Computed values

MACE-MPA-0 (machine-learned potential) run on orthorhombic Ta2VIr3Rh3Zn3 [No. 44] finished: bulk modulus B0 = 245 GPa
r2SCAN run on monoclinic Ca3N2 [No. 12] finished: bulk modulus B0 = 59 GPa
r2SCAN+U run on Sr2CoGe2O7 [P-421m] finished: bulk modulus B0 = 85 GPa
r2SCAN run on low-temperature monoclinic BiPO4 finished: bulk modulus B0 = 108 GPa; vs measured: bulk modulus = 117 GPa (high-pressure powder X-ray diffraction)
r2SCAN+rVV10 run on orthorhombic TlBO3 [No. 62] finished: bulk modulus B0 = 138 GPa
rVV10 run on MoReS3Te [Pmn21] finished: bulk modulus B0 = 48 GPa
r2SCAN run on orthorhombic LaF3 [No. 59] finished: bulk modulus B0 = 81 GPa; vs measured: LaF3 (tysonite, P-3c1): bulk modulus = 104.9 GPa
r2SCAN run on orthorhombic CuScHfSe4 [No. 74] finished: bulk modulus B0 = 72 GPa
r2SCAN+U run on monoclinic Pt2VO6 [No. 12] finished: bulk modulus B0 = 195 GPa
r2SCAN run on tetragonal Sr2LaCu2O7 [No. 139] finished: bulk modulus B0 = 146 GPa
SevenNet-0 (machine-learned potential) run on orthorhombic ZrCoNiCu [No. 47] finished: bulk modulus B0 = 129 GPa
PET-OMat-S (machine-learned potential) run on tetragonal V7W [No. 139] finished: bulk modulus B0 = 179 GPa
r2SCAN run on NdScSi [I4/mmm] finished: bulk modulus B0 = 72 GPa
PBEsol run on tetragonal NiAlCu2 [No. 119] finished: bulk modulus B0 = 170 GPa
r2SCAN+U run on orthorhombic SrMg14FeO16 [No. 47] finished: bulk modulus B0 = 155 GPa
r2SCAN run on Ca2Mg6Ge3 [P-62m] finished: bulk modulus B0 = 45 GPa
r2SCAN+rVV10 run on triclinic VTeSe4 [No. 2] finished: bulk modulus B0 = 24 GPa
r2SCAN run on monoclinic AgMg(SO4)2 [No. 14] finished: bulk modulus B0 = 62 GPa
r2SCAN run on hexagonal ScMg3B8 [No. 191] finished: bulk modulus B0 = 165 GPa
r2SCAN run on CrMnRh4Al2 [P4/mmm] finished: bulk modulus B0 = 202 GPa
r2SCAN run on Sc2ZrAu2 [P4/mbm] finished: bulk modulus B0 = 111 GPa
r2SCAN run on Mn2Co2Si [R-3m] finished: bulk modulus B0 = 160 GPa
r2SCAN run on tetragonal BaSr8Ca4 [No. 87] finished: bulk modulus B0 = 14 GPa
r2SCAN+U run on Na4FeO4 [P-1] finished: bulk modulus B0 = 58 GPa
PET-MAD-S 1.6 (machine-learned potential) run on tetragonal SrNbNO2 [No. 123] finished: bulk modulus B0 = 177 GPa
r2SCAN+rVV10 run on hexagonal KAs4O6Br [No. 191] finished: bulk modulus B0 = 48 GPa
r2SCAN run on rhombohedral NiRh4Si2 [No. 166] finished: bulk modulus B0 = 230 GPa
LDA run on cubic RhAu3 [No. 221] finished: bulk modulus B0 = 214 GPa
r2SCAN run on tetragonal Ni6InSi [No. 123] finished: bulk modulus B0 = 199 GPa
r2SCAN+rVV10 run on Ga3OCl5 [P-1] finished: bulk modulus B0 = 11 GPa
r2SCAN run on clathrate-I Sr4Si23 finished: bulk modulus B0 = 85 GPa
r2SCAN run on hexagonal ScCo6P4 [No. 187] finished: bulk modulus B0 = 216 GPa